Simulation summary

| Crystal | Space group | System | Theory | Result | experiment |
|---|---|---|---|---|---|
| TiHfWC3 | Imm2, #44 | - | PET-OMAD-S (machine-learned potential) | lowest optical phonon at the zone centre (negative if imaginary) 123.2 cm⁻¹ | - |
| K4GaBr5 | I4, #79 | +1% biaxial strain in the (001) plane | DFT (r2SCAN) | lowest optical phonon at the zone centre (negative if imaginary) 36.65 cm⁻¹; mean electronic relative permittivity 2.834; long-wavelength refractive index (mean over directions) 1.684; birefringence (extraordinary less ordinary index) 0.017 | - |
| Al4Te4BrClI2 | P1 | - | MACE-MPA-0+D3(BJ) (machine-learned potential) | lowest optical phonon at the zone centre (negative if imaginary) 27.40 cm⁻¹ | - |
| rock-salt scandium monoselenide | Fm-3m, #225 | -0.75% biaxial strain in the (110) plane | SevenNet-l3i5 (machine-learned potential) | lowest optical phonon at the zone centre (negative if imaginary) 225.1 cm⁻¹ | - |
| VMoSi3Ge | Cm, #8 | - | DFT (r2SCAN) | lowest optical phonon at the zone centre (negative if imaginary) 186.2 cm⁻¹ | - |
| Rb4Li2BiSb | Amm2 | - | DFT-PBEsol | lowest optical phonon at the zone centre (negative if imaginary) 42.63 cm⁻¹ | - |
| BSi2P | I-42d, #122 | at 4 GPa | DFT (r2SCAN) | lowest optical phonon at the zone centre (negative if imaginary) 215.3 cm⁻¹; mean lattice thermal conductivity at 300 K 179.9 W/(m K); lattice thermal conductivity across the c axis at 300 K 179.0 W/(m K); lattice thermal conductivity along the c axis at 300 K 181.7 W/(m K); mean lattice thermal conductivity at 300 K with a single isotope of each element 193.2 W/(m K) | - |
| Fr2CdTe2 | Ibam, #72 | on the lattice of Fr2ZnTe2 | DFT-PBEsol | lowest optical phonon at the zone centre (negative if imaginary) 31.85 cm⁻¹; mean electronic relative permittivity 5.351; long-wavelength refractive index (mean over directions) 2.313 | - |
| HfTaPt10 | C2/m, #12 | -3% biaxial strain in the (001) plane, other dimensions held | DFT-PBEsol | lowest optical phonon at the zone centre (negative if imaginary) 85.54 cm⁻¹ | - |
| Ba2CuNiO4 | C2/m, #12 | -2% biaxial strain in the (001) plane | DFT-PBEsol | lowest optical phonon at the zone centre (negative if imaginary) 38.19 cm⁻¹ | - |
| W6AgSe8 | R-3 | - | PET-OMat-S (machine-learned potential) | lowest optical phonon at the zone centre (negative if imaginary) 26.97 cm⁻¹ | - |
| BeCdHgTe3 | Cm, #8 | - | PET-MAD-S 1.6 (machine-learned potential) | lowest optical phonon at the zone centre (negative if imaginary) 30.07 cm⁻¹ | - |
| zinc-blende boron nitride | - | +1% uniaxial strain along [001] | DFT (r2SCAN) | lowest optical phonon at the zone centre (negative if imaginary) 1030 cm⁻¹; mean electronic relative permittivity 4.462; long-wavelength refractive index (mean over directions) 2.112; birefringence (extraordinary less ordinary index) 0.013 | unstrained BN (F-43m): electronic permittivity = 4.5; unstrained BN (hexagonal layered (hBN), P63/mmc): size of the birefringence = 0.9 (single crystal, at 250 nm, optically negative, imaging spectroscopic ellipsometry); unstrained BN (zincblende, F-43m): refractive index = 2.1 |
| Rb3AuI2 | Immm, #71 | - | DFT-PBEsol | lowest optical phonon at the zone centre (negative if imaginary) 30.15 cm⁻¹; mean electronic relative permittivity 3.135; long-wavelength refractive index (mean over directions) 1.770 | - |
| TiCoZn | Cmcm | - | DFT-PBEsol | lowest optical phonon at the zone centre (negative if imaginary) 108.4 cm⁻¹ | - |
| Ba2LaSbO6 | Fm-3m, #225 | on the lattice of Ba2YSbO6 | DFT (r2SCAN) | lowest optical phonon at the zone centre (negative if imaginary) -141.1 cm⁻¹; mean electronic relative permittivity 4.017; long-wavelength refractive index (mean over directions) 2.004; birefringence (extraordinary less ordinary index) 0.000 | - |
| Ba2SnS3 | P-3m1, #164 | - | DFT (LDA) | lowest optical phonon at the zone centre (negative if imaginary) 28.08 cm⁻¹ | - |
| copper(I) phosphide | Pm-3m, #221 | - | hybrid DFT (HSE06) | lowest optical phonon at the zone centre (negative if imaginary) -76.61 cm⁻¹ | - |
| ZnTlF6 | P-1, #2 | on the lattice of HgTlF6 | r2SCAN+D3(BJ) | lowest optical phonon at the zone centre (negative if imaginary) 75.04 cm⁻¹ | - |
| tetragonal diplatinum silicide | - | +2.4% biaxial strain in the (100) plane | PET-OMAD-S (machine-learned potential) | lowest optical phonon at the zone centre (negative if imaginary) 145.8 cm⁻¹ | - |
| HfZrMoCu | F-43m, #216 | - | DFT-PBEsol | lowest optical phonon at the zone centre (negative if imaginary) 150.6 cm⁻¹; electron-phonon coupling constant λ 0.372; electrons' mean free path at 300 K 5.818 nm | - |
| kesterite Ag2ZnSnTe4 | - | - | DFT (LDA) | lowest optical phonon at the zone centre (negative if imaginary) 32.12 cm⁻¹ | - |
| antiperovskite Ca3SnO | - | +1.5% biaxial strain in the (111) plane | hybrid DFT (HSE06) | lowest optical phonon at the zone centre (negative if imaginary) 105.1 cm⁻¹ | - |
| MnCoTe | F-43m, #216 | -1.5% uniaxial strain along [111] | DFT (r2SCAN) | lowest optical phonon at the zone centre (negative if imaginary) 185.6 cm⁻¹ | - |
| RbAuH2I4 | I222, #23 | - | DFT (r2SCAN) | lowest optical phonon at the zone centre (negative if imaginary) -42.39 cm⁻¹; mean electronic relative permittivity 4.144; long-wavelength refractive index (mean over directions) 2.036 | - |
| Ca3Sn2PbTe6 | C2/m, #12 | - | SevenNet-0 (machine-learned potential) | lowest optical phonon at the zone centre (negative if imaginary) 18.50 cm⁻¹ | - |
| Zn3NbAu4 | P4/mmm, #123 | - | HISS | lowest optical phonon at the zone centre (negative if imaginary) 43.39 cm⁻¹ | - |
| ScLaPt2Al2 | P-3m1, #164 | - | hybrid DFT (HSE06) | lowest optical phonon at the zone centre (negative if imaginary) 65.18 cm⁻¹ | - |
| EuLa2O4I | P4/mmm, #123 | - | DFT-PBEsol | lowest optical phonon at the zone centre (negative if imaginary) 45.10 cm⁻¹ | - |
| LiAgIn2Se3Te | P1, #1 | - | DFT-PBEsol | lowest optical phonon at the zone centre (negative if imaginary) 36.28 cm⁻¹ | - |
| I-copper tungsten sulfide | - | - | r2SCAN+rVV10 | lowest optical phonon at the zone centre (negative if imaginary) 97.52 cm⁻¹ | - |
| GaBiS2 | P2/c, #13 | - | DFT-PBEsol | lowest optical phonon at the zone centre (negative if imaginary) 29.16 cm⁻¹ | - |